Computed values

NiCoZr2 (space group Amm2)
functional: r2SCAN
bulk modulus B: 138 GPa

RuO2(110) on a MgF2(110) substrate
functional: r2SCAN+rVV10
remark: this method failed a lab check: work of separation
work of separation: 1.90 J/m²

AgCu2Al4 (space group Cmmm)
functional: PET-OMat-S (machine-learned potential)
G_VRH: 27.78 GPa
E_VRH: 75.85 GPa
Hill-averaged Poisson ratio: 0.365
isotropic aggregate V_P: 5.007 km/s
speed of sound (shear waves, polycrystal): 2.308 km/s
θ_D from the mean sound velocity: 309.9 K

C9H9ClO3 (space group P21), at 1.5 GPa
functional: r2SCAN+D3(BJ)
remark: doubtful: two programs disagree under rVV10
unit-cell edge length c: 10.34 angstrom
expt.: C9H9ClO3 (P21): a = 6.377, b = 6.972, c = 10.514 Å (122 K, on the paper's own axes)

In6MgSc5 (space group Immm)
functional: r2SCAN
average volume per atom: 22.2 A^3/atom

SnGaBaH (space group P3m1)
functional: r2SCAN with HSE06 band edges
p-type pinning level above the valence band edge: 0.15 eV
n-type pinning energy below the conduction band minimum: 0.04 eV

AuBe5-type Ni5Zr (space group F-43m)
functional: r2SCAN+SOC
m_orb(Zr) for M ∥ a: -0.003 Bohr magnetons

Pnnm RuSb2(010) on P-4m2 InGaP2(100) [zincblende (110)], fit 3
functional: r2SCAN+rVV10 with HSE06 band edges
valence band offset E_v(RuSb2) − E_v(InGaP2): 0.0629 eV
conduction band offset E_c(RuSb2) − E_c(InGaP2): -1.20 eV

calcium metagermanate garnet, vacancy on the O sublattice (V_O), site 16f at 0.07 0.33 0.03, in the growth that favours it most
functional: r2SCAN with HSE06 band edges
remark: further charges may be stable
charge-state +2 formation energy (E_F at the VB maximum): -3.98 eV
charge-state +1 formation energy (E_F at the VB maximum): -1.10 eV
charge-state 0 formation energy (E_F at the VB maximum): 1.52 eV

KGdC2O6 (space group C2/c)
functional: r2SCAN
K 3p orbital occupancy per atom: 6.0
K 3p-band center vs. VBM (occupied states): -11.41 eV
Gd 5d orbital occupancy per atom: 1.1
Gd 5d-band center vs. VBM (occupied states): -4.06 eV
Gd 4f orbital occupancy per atom: 7.1
Gd 4f-band center vs. VBM (occupied states): -2.73 eV

AlBa3N3 (space group P-1)
functional: HSE06
lowest formation energy of an A_B + B_A antisite defect pair: 2.60 eV

Bi2Au9Ca (space group R-3m)
functional: r2SCAN
bare plasma frequency ω_pl: 3.99 eV
root mean square (RMS) electron velocity on the Fermi surface: 5.98 ×10⁵ m/s
resistivity–mean free path product (ρλ): 19.5 ×10⁻¹⁶ Ω m²
ω_p,min: 3.95 eV
ω_p,max: 4.07 eV
electrical resistivity times electron mean free path (ρ·λ) for transport along the best axis: 19.1 ×10⁻¹⁶ Ω m²

Ga2Rh2CaB (space group P4/mmm)
functional: r2SCAN
density of electronic states at ε_F: 0.48 per eV per atom

Ga2Zr3Ta (space group Fmm2)
functional: MACE-MPA-0 (machine-learned potential)
formation energy from the elements: -0.38 eV per atom

Ni5ZrB2 (space group Immm)
functional: r2SCAN
shear modulus: 115 GPa
E-modulus: 297 GPa

Cs3PmAc2Te6 (space group C2/m)
functional: r2SCAN+rVV10
VB1–VB2 splitting: 0.00 eV